With r2SCAN meta-GGA, we obtain for orthorhombic cobalt gallium germanide Co$_3$Ga$_2$Ge (space group #65) an atomic volume of 11.7 Å3/atom.

With DFT (PBEsol), we obtain for PbGe4C (space group P3m1) an atomic volume of 19.7 Å3/atom.

Calculations on RbNaZn2As2 (space group P-3m1) with PBEsol+D3 yield an atomic volume of 23.5 Å3/atom.

When CeZn11 (I41/amd) is measured, the volume is 16.24 Å³/atom (293 K, diffraction). With r2SCAN meta-GGA, we obtain for tetragonal CeZn$_{11}$ intermetallic (space group #141) an atomic volume of 15.6 Å3/atom.

In experiments on CuAlO2 (P63/mmc), the volume is 9.99 Å³/atom (diffraction). Calculations on 2H-CuAlO2 (space group P63/mmc) with HSE06 hybrid DFT yield an atomic volume of 10.0 Å3/atom.

Calculations on orthorhombic C$_{14}$H$_{12}$Ag$_2$N$_8$S$_2$ (space group #41) with r²SCAN+rVV10 yield an atomic volume of 11.3 Å3/atom.

Calculations on orthorhombic TiTaNi intermetallic (space group #69) with r2SCAN meta-GGA yield an atomic volume of 15.0 Å3/atom.

Calculations on RuIrGe2 (space group Pmc21) with r²SCAN+rVV10 yield an atomic volume of 14.7 Å3/atom.